Au8SnSb2 [P-1, No. 2] | r2SCAN | density of states at the Fermi level 0.36 per eV per atom
Sb2SeTe2 [Pnma, No. 62], bromine incorporated on the selenium sublattice, 1/8 substitution | HSE06 | theoretical widest band gap in the vicinity of the Fermi level 0.403 eV | theoretical HOMO-LUMO gap 0.000 eV; vs observed: undoped Sb2SeTe2 (alloy, R-3m): band gap = 0.42 eV (98 K, FTIR)
TaMo5 [Cmmm, No. 65], at 5 GPa | r2SCAN | theoretical energy band gap 0.0 eV
Li5ScSn6 [P2/m, No. 10] | r2SCAN | scandium electric field gradient (Vzz) -0.30 ×10²¹ V/m² | EFG asymmetry (Sc) 0.34 | Sc NQCC (absolute value) 1.58 MHz | highest nuclear quadrupole resonance frequency of scandium 0.335 MHz